Values from experiment

Q: What unit cell volume has been measured for V2Co3O8 (Cmce, 52 atoms per cell, diffraction)?
A: 575.7 Å³, or 11.07 Å³ per atom.

Q: What unit cell volume has been measured for V2Pb4Se6O21 (Fdd2, Z = 8, 296 K, diffraction)?
A: 3979 Å³, or 15.07 Å³ per atom.

Q: What unit cell volume has been measured for FeCO3 (siderite, calcite type, R-3c, hexagonal axes, Z = 6)?
A: 292.7 Å³, or 9.76 Å³ per atom.

Task: give the experimental result for Na2SO3 (G3_2, P-3, Z = 2).
Answer: unit cell volume 157.9 Å³, or 13.16 Å³ per atom

Task: give the experimental result for Fe2Mo3O8 (hexagonal kamiokite, paramagnetic, P63mc, Z = 2, 300 K, powder X-ray diffraction refinement).
Answer: unit cell volume 290.2 Å³, or 11.16 Å³ per atom

Task: give the experimental result for C20H10CoN12 (P-1, 43 atoms per cell, 298 K, diffraction).
Answer: unit cell volume 523.3 Å³, or 12.17 Å³ per atom

Task: give the experimental result for H14PbC6I4N4 (Pnma, 116 atoms per cell, 293 K, diffraction).
Answer: unit cell volume 1719 Å³, or 14.82 Å³ per atom

Task: give the experimental result for Sb2O3 (D6_1 (cubic), Fd-3m, 80 atoms per cell, diffraction).
Answer: unit cell volume 1390 Å³, or 17.37 Å³ per atom

Q: What unit cell volume has been measured for Na2Te (CaF2 type, Fm-3m, 12 atoms per cell)?
A: 393.8 Å³, or 32.82 Å³ per atom.

Task: give the experimental result for GdB6 (D2_1 (CaB6 type), Pm-3m, 7 atoms per cell).
Answer: unit cell volume 69.93 Å³, or 9.99 Å³ per atom

Task: give the experimental result for C10H8CdCl2N2 (C2/c, Z = 4, 293 K, diffraction).
Answer: unit cell volume 1096 Å³, or 11.91 Å³ per atom

Task: give the experimental result for YGaI (P-3m1, Z = 2, experimental cell quoted from ICSD 417149).
Answer: unit cell volume 172.9 Å³, or 28.82 Å³ per atom